Simulation summary

Crystal  Space group  Method  Spin magnetisation [T]  lab value
MnC4H4O4·4H2O  P-1  r²SCAN with spin–orbit coupling  0.29  -
AuMnZr2  P4/mmm  r²SCAN with spin–orbit coupling  0.28  -
InMn2Ni9  P4/mmm  r²SCAN with spin–orbit coupling  0.99  -
YV4Fe8  I4/mmm  r²SCAN with spin–orbit coupling  0.73  -
Co3Mn  P4/mmm  r²SCAN with spin–orbit coupling  2.28  Co0.75Mn0.25 (alloy, Fm-3m): saturation moment per atom = 0.5 μB (magnetisation)
CoMoNi3  Cm  r²SCAN with spin–orbit coupling  0.44  -
HfMnNi6  P6_3/mmc  r²SCAN with spin–orbit coupling  0.67  -
FeNNi2Pt  P4/mmm  r²SCAN with spin–orbit coupling  0.90  -